Q: What does revPBE give for B2 HfRh?
A: The formation energy per atom is -0.8 eV/atom.
When HfRh (Pm-3m) is measured, the formation enthalpy is -191.6 kJ/mol (experimental value quoted from Topor and Kleppa).